Simulation summary

orthorhombic ZrSc4Y (Amm2) | r²SCAN | states at the Fermi level 1.16 per eV per atom
xenotime-type HoAsO4, cerium substitutional on holmium | r²SCAN with HSE06 band edges (remark: 4f levels left out) | transition level above valence band (+1/0) 3.22 eV | transition level below conduction band (+1/0) 2.85 eV | transition level above valence band (0/-2) 5.40 eV | transition level below conduction band (0/-2) 0.67 eV | transition level above valence band (-2/-3) 5.99 eV | transition level below conduction band (-2/-3) 0.08 eV
triclinic C20H11ClN2O3 (P-1) | r²SCAN+rVV10 | electron mass (at 7° from b) 2.1 m_e | electron mass (at 14° from the normal to the bc plane) 11 m_e | electron mass (at 5° from the normal to the ab plane) 24 m_e
monoclinic Hf2BiNdO7 (Cc) | r²SCAN | bulk modulus 111 GPa
rhombohedral CaBa2C6O6N6 (R-3) | r²SCAN | volume 12.4 Å³ per atom [experiment: volume 12.32 Å³/atom (153 K, diffraction)]
tetragonal Zn3V2 (I4/mmm) | r²SCAN | unscreened plasma energy of free electrons 3.66 eV | lowest plasmon 15.44 eV | sunlight absorbed by an opaque piece 45 % | daylight through a 10 nm film 15 % | mean interband ε2 from 800 to 2500 nm 23
monoclinic Ca2Ge3O8 (C2/m), lithium substitutional on calcium | HSE | transition level above valence band (+1/0) 0.74 eV | transition level below conduction band (+1/0) 4.32 eV | transition level above valence band (0/-1) 1.04 eV | transition level below conduction band (0/-1) 4.02 eV
HfS2 (R-3m) | r²SCAN+rVV10 | vibrational free energy (50 K) 39 meV/atom | vibrational free energy (100 K) 35 meV/atom | vibrational free energy (200 K) 19 meV/atom | vibrational free energy (298 K) -7 meV/atom | vibrational free energy (600 K) -129 meV/atom | vibrational free energy (1000 K) -349 meV/atom